First-principles data

r2SCAN meta-GGA run on Ca2MgSe3 (Immm) (remark: without LO-TO splitting) finished: top zone-centre optical mode = 225 1/cm
PET-OMat-S (machine-learned potential) run on ordered Na3InAs1.5P0.5 (#8) (remark: without LO-TO splitting) finished: top zone-centre optical mode = 256 1/cm
HSE06 hybrid DFT run on Mg2AuGaSe4 (#121), at 2 GPa (remark: without LO-TO splitting) finished: top zone-centre optical mode = 299 1/cm
rVV10 run on C10H14O4Pt (#2) (remark: without LO-TO splitting) finished: top zone-centre optical mode = 3113 1/cm
r2SCAN+rVV10 run on ordered SnSe0.25S0.75 (#6) (remark: without LO-TO splitting) finished: top zone-centre optical mode = 280 1/cm
r2SCAN meta-GGA run on 4H-ZnS, +2.25% shear strain between [1-100] and [11-20] (remark: without LO-TO splitting) finished: top zone-centre optical mode = 341 1/cm [observed: unstrained ZnS (F-43m): highest zone-centre phonon 278 cm⁻¹ (at 16 K, by Raman scattering)]
DFT (PBEsol) run on TiIrCoIn (#216), on the lattice of ScIrCoIn (remark: without LO-TO splitting) finished: top zone-centre optical mode = 196 1/cm
N12 run on Eu2FeH6 (#225) (remark: without LO-TO splitting) finished: top zone-centre optical mode = 1570 1/cm
SevenNet-0 (machine-learned potential) run on CsBaCO3F (#187) (remark: without LO-TO splitting) finished: top zone-centre optical mode = 1386 1/cm
DFT (PBEsol) run on ScMo2B6 (P6/mmm) (remark: without LO-TO splitting) finished: top zone-centre optical mode = 859 1/cm
r2SCAN meta-GGA run on Cs3NaMoWO8 (P3m1), +1% biaxial strain in the (0001) plane (remark: without LO-TO splitting) finished: top zone-centre optical mode = 938 1/cm
DFT (PBEsol) run on W3Ge (#223) (remark: without LO-TO splitting) finished: top zone-centre optical mode = 257 1/cm
r2SCAN meta-GGA run on Co2HfSi2 (#139), -0.75% biaxial strain in the (100) plane (remark: without LO-TO splitting) finished: top zone-centre optical mode = 548 1/cm
DFT (PBEsol) run on In2TeS (Pmn21), +1.2% uniaxial strain along [001] (remark: without LO-TO splitting) finished: top zone-centre optical mode = 276 1/cm
DFT (PBEsol) run on BaHN (Pnma) (remark: without LO-TO splitting) finished: top zone-centre optical mode = 3156 1/cm
PET-OMAD-S (machine-learned potential) run on ordered Hf0.5Zr1.5CN (#65) (remark: without LO-TO splitting) finished: top zone-centre optical mode = 658 1/cm
r2SCAN meta-GGA run on BeCuF4 (#14) (remark: without LO-TO splitting) finished: top zone-centre optical mode = 706 1/cm
r2SCAN+U run on Ca2FeO3Cl (#129) (remark: has imaginary modes; without LO-TO splitting) finished: top zone-centre optical mode = 697 1/cm
DFT (PBEsol) run on Pb2CGe (P63mc) (remark: without LO-TO splitting) finished: top zone-centre optical mode = 442 1/cm
DFT (PBEsol) run on BaWS4 (I41/amd) (remark: without LO-TO splitting) finished: top zone-centre optical mode = 489 1/cm
r2SCAN meta-GGA run on ZnCr5S8 (I-4m2) (remark: without LO-TO splitting) finished: top zone-centre optical mode = 377 1/cm
PET-MAD-S 1.6+D3(BJ) (machine-learned potential) run on RaGa2H6 (#160) (remark: without LO-TO splitting) finished: top zone-centre optical mode = 1870 1/cm
DFT (PBEsol) run on Mn3Ga2Al2 (C2/m) (remark: without LO-TO splitting) finished: top zone-centre optical mode = 391 1/cm
MACE-MPA-0 (machine-learned potential) run on CsCl-type AuMg, +2.25% biaxial strain in the (001) plane, other dimensions held (remark: without LO-TO splitting) finished: top zone-centre optical mode = 164 1/cm